## Sb2Se2Te (R-3m, No. 166), -2% uniaxial strain along [11-20]
HSE06+D3(BJ) results
cell volume per atom: 26.6 Å3/atom
experiment: unstrained Sb2Se2Te (R3m): volume = 28.79 Å³/atom (diffraction)

## CuNH3Cl (I2_13, No. 199), (110) surface plane
r2SCAN+rVV10 results
γ_surf: 0.20 J m-2

## C16H14N2O3 (P-1, No. 2)
r2SCAN+rVV10 results
cell volume per atom: 9.3 Å3/atom

## anti-Ruddlesden-Popper Ba4Sb2O (I4/mmm)
HSE06+SOC results
electrical conductivity per relaxation time σ/τ of the undoped material at 600 K: 0.00033 ×10¹⁸ per Ω m s
electrical conductivity per relaxation time σ/τ of the undoped material at 900 K: 0.012 ×10¹⁸ per Ω m s

## LiGe (I4_1/a, No. 88), holes in the valence band
r2SCAN+SOC results
remark: The undoped crystal's own electrons and holes change the coefficient by 10 μV/K or more up to 10²⁰ per cm³ at 300 K, up to 10²⁰ at 600 K and up to 10²⁰ at 900 K, and the second set's often at heavier doping and lower temperature too. Those values, of which some even have their sign reversed, hang on the overlap, and on giving electrons and holes the same relaxation time. r2SCAN can close a real gap. HSE06 gives these bands no gap
thermopower S with 1e+18 carriers/cm³ at 600 K: -3 μV/K
thermopower S with 1e+19 carriers/cm³ at 600 K: -1 μV/K
thermopower S with 1e+20 carriers/cm³ at 600 K: 14 μV/K
thermopower S with 1e+21 carriers/cm³ at 600 K: 49 μV/K

## low-temperature monoclinic BaBiO3 (P21/c), holes
r2SCAN+SOC results
remark: The undoped crystal's own electrons and holes change the coefficient by 10 μV/K or more up to 10¹⁸ per cm³ at 300 K, up to 10²⁰ at 600 K and up to 10²⁰ at 900 K, and the second set's often at heavier doping and lower temperature too. Those values, of which some even have their sign reversed, hang on the gap, and on giving electrons and holes the same relaxation time. r2SCAN usually makes a gap too narrow. HSE06 gives these bands a gap of 0.60 eV
highest power factor normalised by the relaxation time at 300 K: 30 ×10¹⁰ W/(m K² s)
highest power factor normalised by the relaxation time at 600 K: 58 ×10¹⁰ W/(m K² s)
highest power factor normalised by the relaxation time at 900 K: 76 ×10¹⁰ W/(m K² s)

## InGa2F9 (P321)
r2SCAN results
density-of-states mass of conduction electrons: 0.52 mₑ
electron effective density of states (Nc) at 300 K: 9.5e+18 cm⁻³
gap to the next-higher conduction band: 3.37 eV
effective hole mass: 7.2 mₑ
mh* (DOS): 10 mₑ
Nv at 300 K: 8e+20 cm⁻³

## AlGa5As4Sb2 (P3m1, No. 156)
r2SCAN results
remark: without LO-TO splitting
highest phonon wavenumber at q = 0 (without LO–TO splitting): 336 cm-1

## ZrMg3 (P4/mmm, No. 123)
r2SCAN results
ρλ along the worst axis: 44.3 ×10⁻¹⁶ Ω m²

## GaAuY (C2/m, No. 12)
AM05 results
computed Eg: 0.00 eV

## La3Pt4Al4 (Immm)
r2SCAN results
EFG tensor eigenvalue Vzz for Al: 1.27 ×10²¹ V/m²
Al quadrupolar asymmetry parameter ηQ: 0.51
absolute value of the nuclear quadrupole coupling constant of aluminum: 4.48 MHz
highest Al NQR frequency: 1.29 MHz

## Ag3GaP2O8 (C2/m, No. 12), holes in the valence band
r2SCAN+SOC results
thermopower S with 1e+18 carriers/cm³ at 600 K: 792 μV/K
thermopower S with 1e+19 carriers/cm³ at 600 K: 594 μV/K
thermopower S with 1e+20 carriers/cm³ at 600 K: 395 μV/K
thermopower S with 1e+21 carriers/cm³ at 600 K: 194 μV/K

## Tc2P3 (C2/m, No. 12)
HSE06+SOC results
intrinsic thermopower at 300 K: 2 μV/K
intrinsic thermopower at 600 K: 4 μV/K
intrinsic thermopower at 900 K: 5 μV/K

## PaTl3Te4 (Cmmm, No. 65)
r2SCAN+rVV10 results
energy above the convex hull: 6 meV per atom
cohesive energy (E_coh): 3.61 eV/atom
density: 7.81 g/cc
ΔHf (incl. SOC): -0.585 eV/atom

## V2PuPbO8 (C2/m, No. 12)
r2SCAN results
electron effective mass: 41.00 mₑ

## BiSnTi4 (C2/m, No. 12)
r2SCAN results
cell volume per atom: 18.8 Å3/atom

## film of KYS2 (0001) on NaYS2 (0001)
r2SCAN+rVV10 results
work of separation: 1.32 J m-2
shortest nearest-neighbour distance across the interface: 2.99 Å
interface dipole potential: -1.57 eV

## GaNiCo2 (P4/mmm, No. 123)
r2SCAN results
cell volume per atom: 11.4 Å3/atom

## CuLaBaS3 (Pnma, No. 62)
r2SCAN shifted to the HSE06 gap results
refractive index n (λ → ∞): 2.51
electronic dielectric constant: 6.31
index of refraction n for 589 nm light: 2.76
Δn (long-wavelength limit): 0.026
birefringence at 589 nm: 0.090
E_onset (direct absorption, α = 1/μm): 2.12 eV

## FrKCl2 (R-3m)
PET-MAD-S 1.6 (machine-learned potential) results
bulk modulus B: 15 GPa

## MgCu2Zn2 (R-3m)
r2SCAN results
unscreened Drude plasma energy: 8.48 eV
smallest principal value of unscreened ħω_p: 7.36 eV
lowest plasmon energy: 12.70 eV
plasmonic figure of merit −ε′/ε″ at 633 nm: 0.07
solar absorptance at zero transmittance: 27 %
visible light transmission (VLT) through a 10 nm film: 23 %

## CaClI (C2/m, No. 12)
r2SCAN+rVV10 results
formation energy per atom: -2.42 eV/atom

## MgPtAu2O4 (P2/m)
r2SCAN+SOC results
remark: The undoped crystal's own electrons and holes change the coefficient by 10 μV/K or more up to 10¹⁹ per cm³ at 300 K, up to 10¹⁹ at 600 K and up to 10²⁰ at 900 K, and the second set's often at heavier doping and lower temperature too. Those values hang on the gap, and on giving electrons and holes the same relaxation time. r2SCAN usually makes a gap too narrow. HSE06 gives these bands a gap of 0.75 eV
intrinsic Seebeck coefficient along the least conductive principal axis at 300 K: -125 μV/K
intrinsic Seebeck coefficient along the least conductive principal axis at 600 K: -136 μV/K
intrinsic Seebeck coefficient along the least conductive principal axis at 900 K: -154 μV/K

## Zn2Au4Ag5 (P2/m, No. 10)
r2SCAN results
N(EF): 0.26 per eV per atom